TlCuPuSe2S (P2_1/m) | r2SCAN+rVV10 | distance to the convex hull 40 meV atom⁻¹ | crystal binding energy relative to isolated atoms 4.16 eV/atom | DOS at EF 0.34 per eV per atom | γ_bare 4.86 mJ/(mol K²) | crystal density 7.47 g/cm3 | E_form (SOC) -1.015 eV/atom
AuIn2Se4 (I-4) | r2SCAN+rVV10 | distance to the convex hull 120 meV atom⁻¹ | crystal binding energy relative to isolated atoms 3.23 eV/atom | DOS at EF 0.77 per eV per atom | γ_bare 12.74 mJ/(mol K²) | crystal density 6.52 g/cm3 | E_form (SOC) -0.387 eV/atom
NbSe2 (niobium selenide) (R-3m) | PBEsol+DMFT | Sommerfeld coefficient γ 5.241 mJ/(mol K²) [experiment: NbSe2 (P63/mmc): Sommerfeld coefficient 19.08 mJ/(mol K²) (from 0.6 to 10 K, by relaxation calorimetry, on a single crystal)]
PtCuZnAl (F-43m) | r2SCAN meta-GGA | distance to the convex hull 55 meV atom⁻¹ | crystal binding energy relative to isolated atoms 4.21 eV/atom | DOS at EF 0.26 per eV per atom | γ_bare 2.48 mJ/(mol K²) | crystal density 10.74 g/cm3 | E_form (SOC) -0.542 eV/atom
intermetallic TiHg (P4/mmm) | PBEsol+DMFT | Sommerfeld coefficient γ 11.816 mJ/(mol K²)
Ti2CrRh (P4/mmm) | r2SCAN meta-GGA | distance to the convex hull 65 meV atom⁻¹ | crystal binding energy relative to isolated atoms 5.01 eV/atom | DOS at EF 0.56 per eV per atom | γ_bare 5.32 mJ/(mol K²) | crystal density 7.22 g/cm3
TiMnSb (titanium manganese antimonide) (P4/nmm) | r2SCAN meta-GGA | distance to the convex hull 0.0 meV atom⁻¹ | crystal binding energy relative to isolated atoms 3.89 eV/atom | DOS at EF 0.43 per eV per atom | γ_bare 3.00 mJ/(mol K²) | crystal density 6.74 g/cm3 | E_form (SOC) -0.403 eV/atom
Hf0.4Ta0.35Ba0.25O1.93 glass | r2SCAN+rVV10 (remark: a learned potential made the glass) | S_vib(300 K) 2.75 k_B per atom | ZPE 64.5 meV atom⁻¹